First-principles data

W2SiGe [P2/m]
functional: PET-OMAD-S (machine-learned potential)
volume: 14.9 Å³/atom

LuHfN2 [R-3m, rhombohedral]
functional: r2SCAN meta-GGA
volume: 12.3 Å³/atom

Au3Cu [Pmmn]
functional: HSE06 hybrid DFT
volume: 16.4 Å³/atom
experimental value: Au3Cu (Pm-3m): volume = 17.07 Å³/atom (diffraction)

AuZn [Pmma, orthorhombic]
functional: CHGNet 0.3.0 (machine-learned potential)
volume: 16.3 Å³/atom
experimental value: AuZn (Pm-3m): volume = 16.23 Å³/atom (diffraction)